Calculated properties

Calculations on triclinic CoAuF6 (#2) with r2SCAN+U+rVV10 yield a computed band gap of 1.8 eV.

Calculations on orthorhombic Ta3NbW5 (#44) with HSE06 yield a formation energy of -0.1 eV/atom.

Calculations on the (100) surface of SrCa19 (P4/mmm) (ending in SrCa9 over 10 Ca) with r²SCAN yield a work function of 2.8 eV.

With r2SCAN+rVV10, we obtain for tetragonal Ag2InAlTe4 (#82) a bulk modulus of 47 GPa.

Calculations on cubic GdPt3 (#221) with r²SCAN yield a volume of 17 Å³/atom. In the lab, it shows a volume of 17.12 Å³/atom (diffraction).

Calculations on rhombohedral ordered Cd0.5Hg0.5Te (#160) with SCAN yield a volume of 35 Å³/atom.

Calculations on orthorhombic Rb4Ag2SbP (#38) with r2SCAN+rVV10 yield a formation energy of -0.4 eV/atom.

With HSE06, we obtain for TaMnAu6 (C2/m) a density of states within about 0.2 eV of the Fermi level of 0.308 states/eV per atom, a spin polarisation near the Fermi level of -10.13 % and a largest spin moment on one atom of 4.609 μB.

With r²SCAN, we obtain for monoclinic Ta3Nb6W (#11) a volume of 18 Å³/atom.

Calculations on orthorhombic Rb2CuBr3 (#62) with r2SCAN+rVV10 yield a mean Bader basin volume (Rb) of 27.6 Å³, a mean Bader basin volume (Cu) of 16.2 Å³ and a mean Bader basin volume (Br) of 39.0 Å³.

Calculations on tetragonal V2Ni9Ge (#123) with r2SCAN + SOC yield a magnetic anisotropy constant of 0.13 MJ/m³ and a magnetic anisotropy energy of 0.053 meV per magnetic atom.

Calculations on a Si monovacancy in triclinic PtSi3P2 (#1) (1a site at (0.2, 0.74, 0.84)) with r2SCAN with HSE06 band edges (remark: further charges may be stable) yield a zero phonon line (electron capture at charge 0) of 0.57 eV, a relaxation energy (electron capture at charge 0) of 0.15 eV, a mean phonon energy (electron capture at charge 0) of 34 meV, a lower bound on the Huang Rhys factor (electron capture at charge 0) of 4.3, a classical barrier to nonradiative capture (electron capture at charge 0) of 0.30 eV and an emission peak if radiative (electron capture at charge 0) of 0.42 eV.

With r²SCAN, we obtain for Sr3Ni2As3 (Cmcm) a states at the Fermi level per eV per atom of its element (Sr 4d) of 0.13, a states at the Fermi level per eV per atom of its element (Ni 3d) of 0.68, a states at the Fermi level per eV per atom of its element (As 4s) of 0.008 and a states at the Fermi level per eV per atom of its element (As 4p) of 0.26.

Calculations on trigonal Li3DySb2 (#164) with r²SCAN yield a shear modulus of 37.1 GPa, a Young's modulus of 88.3 GPa, a Poisson ratio of 0.19, a density of 5.57 g/cm³, a hydrostatic bulk modulus of 47.2 GPa and a universal anisotropy index of 0.81.

Calculations on monoclinic BaSiTe3 (#12) with LDA (remark: doubtful) yield an electron effective mass of 0.74 m_e.

With r2SCAN with HSE06's shift, we obtain for Ge13Te8Se53S26 glass (at.%) (remark: a learned potential made the glass) a refractive index at 1550 nm of 2.527.

With r2SCAN + SOC, we obtain for electrons in Ca4Al2Si2O11 (C2) a highest power factor over relaxation time (300 K) of 2.9 ×10¹⁰ W/(m K² s), a highest power factor over relaxation time (600 K) of 8.3 ×10¹⁰ W/(m K² s) and a highest power factor over relaxation time (900 K) of 18 ×10¹⁰ W/(m K² s).

With r²SCAN, we obtain for rhombohedral Sc4CoIr2Zn (#166) a largest spin moment within a sphere of 1.43 μB.

With MACE-MPA-0 (machine-learned potential), we obtain for hexagonal ReAlB4 (#191) a lowest optical phonon at the zone centre (negative if imaginary) of -67.95 cm⁻¹.

With r2SCAN+rVV10, we obtain for Re incorporated on the Fe sublattice (6-fold site) in tetragonal triiron tetraoxide (#141) (1 in every 12 substituted) (remark: doubtful: it includes the strain energy of another functional's geometry) a substitution energy of 0.8 eV.

Calculations on negative charge carriers (e⁻) in chalcopyrite BeSnAs2 with HSE06 + SOC yield a highest power factor over relaxation time (with a coefficient of at least 100 microvolt per K, 300 K) of 7.0 ×10¹⁰ W/(m K² s) and a highest power factor over relaxation time (with a coefficient of at least 100 microvolt per K, 600 K) of 57 ×10¹⁰ W/(m K² s).

Calculations on monoclinic dizinc titanate (#5) with r²SCAN yield a nearest neighbours (Ti–O) of 1.89 Å and a nearest neighbours (Zn–O) of 1.95 Å.

With r²SCAN, we obtain for LiHfPtAl (F-43m) a computed band gap of 1.6 eV.

With r²SCAN, we obtain for Zr2Au3Zn5 (Cmc21) a plasma frequency of 3.44 eV, a rms Fermi velocity of 4.37 ×10⁵ m/s, a resistivity times mean free path of 19.2 ×10⁻¹⁶ Ω m², a lowest plasma frequency of 1.92 eV, a highest plasma frequency of 4.45 eV and a resistivity times mean free path along best axis of 11.7 ×10⁻¹⁶ Ω m².

Calculations on hexagonal Ta7Ir6B8 (#175) with r²SCAN yield a bulk modulus of 323 GPa.

With r²SCAN, we obtain for monoclinic Sc8CoAu2 (#12) a states at the Fermi level per eV per atom of its element (Sc 3d) of 0.51, a states at the Fermi level per eV per atom of its element (Co 3d) of 0.29 and a states at the Fermi level per eV per atom of its element (Au 5d) of 0.054.

With HSE06 + SOC, we obtain for p-type transport in orthorhombic ordered BiTe0.5S2.5 (#63) a Seebeck coefficient at 900 K (doping 1e+18 per cm³) of -214 μV/K, a Seebeck coefficient at 900 K (doping 1e+19 per cm³) of 146 μV/K, a Seebeck coefficient at 900 K (doping 1e+20 per cm³) of 300 μV/K and a Seebeck coefficient at 900 K (doping 1e+21 per cm³) of 130 μV/K.

With r²SCAN, we obtain for CaPtP (P213) a volume of 20 Å³/atom.

With r²SCAN, we obtain for AgC12N2H8Cl (C2) a powder d of 2.62 pm/V, a largest d with pump and harmonic polarised alike of 4.06 pm/V and a Miller ratio of 0.156 pm/V.

Calculations on zircon-type hafnium(IV) silicate (under uniaxial strain of -0.5% in the [001] direction) with MACE-MPA-0 (machine-learned potential) yield a volume of 11 Å³/atom. Measurements on unstrained HfSiO4 (I41/amd) find a volume of 10.73 Å³/atom (diffraction).

Calculations on YAuGe (P-62m) with r²SCAN yield a field gradient Vzz (Y) of 1.05 ×10²¹ V/m² and a field gradient's asymmetry (Y) of 0.65.

With r²SCAN, we obtain for orthorhombic CaAu4Sn5 (#71) a states at the Fermi level of 0.39 per eV per atom.